DFT results

Compound	Symmetry	Case	Theory	Remark	Result	expt.
Sr2FeScO5	Cmc21	-	r²SCAN+U	-	heat capacity at constant volume (50 K) 27.9 J/(mol K); heat capacity at constant volume (100 K) 80.1 J/(mol K); heat capacity at constant volume (200 K) 151.2 J/(mol K); heat capacity at constant volume (298 K) 182.7 J/(mol K); heat capacity at constant volume (600 K) 212.4 J/(mol K); heat capacity at constant volume (1000 K) 219.6 J/(mol K)	-
Ni	Pm-3n	-	PBEsol+DMFT	-	Sommerfeld coefficient γ 21.61 mJ/(mol K²)	Ni (Fm-3m): Sommerfeld coefficient 7.02 mJ/(mol K²) (low temperature, low-temperature heat capacity)
Cs3KCa2F9	P-3m1	-	r²SCAN	-	hull distance 60 meV/atom; atomization energy per atom 4.23 eV atom⁻¹; total DOS at the Fermi energy 0.99 per eV per atom; band-structure Sommerfeld coefficient γ_band 35.1 mJ/(mol K²); crystal density 3.77 g/cm^3	-
a-HfO2-ZrO2-Al2O3 (molar ratio 45.6:43.3:11.1)	-	-	r²SCAN+rVV10	a learned potential made the glass	vibrational entropy at room temperature 2.21 k_B per atom; zero-point energy per atom 71.8 meV/atom	-
MgSO4	Cmcm	at 7.5 GPa	LDA	-	frequency of the lowest Γ-point optical mode (negative values denote imaginary frequencies) 162.2 cm⁻¹; mean coefficient of linear thermal expansion at room temperature 7.651 ×10⁻⁶ K⁻¹; average Grüneisen parameter at room temperature 0.994; Cp at room temperature 92.16 J/(mol K); entropy at 298.15 K 78.06 J/(mol K)	MgSO4 (Cmcm) at ambient pressure: linear thermal expansion coefficient 12.5 10⁻⁶/K (300 K, neutron powder diffraction); MgSO4 (orthorhombic) at ambient pressure: standard entropy 91.6 J/(mol K) (298 K); MgSO4 (phase not stated) at ambient pressure: heat capacity 23.06 cal/(mol K) (298 K)
Nb4AuC2Sb	P-6m2	-	r²SCAN	-	hull distance 52 meV/atom; atomization energy per atom 6.33 eV atom⁻¹; total DOS at the Fermi energy 0.35 per eV per atom; band-structure Sommerfeld coefficient γ_band 6.56 mJ/(mol K²); crystal density 9.59 g/cm^3; formation energy with SOC -0.466 eV atom⁻¹	-
amorphous Ni58Zr35Si7	-	-	r²SCAN	a learned potential made the glass	D(EF) 0.71 per eV per atom; band-structure Sommerfeld coefficient γ_band 2.0 ×10⁻⁴ k_B/K per atom	-
pyrite-type MgTe2	Pa-3	-	r²SCAN+rVV10	-	S_vib at 50 K 18.6 J/(mol K); S_vib at 100 K 48.3 J/(mol K); S_vib at 200 K 91.5 J/(mol K); S_vib at 298 K 119.4 J/(mol K); S_vib at 600 K 170.7 J/(mol K); S_vib at 1000 K 208.5 J/(mol K)	-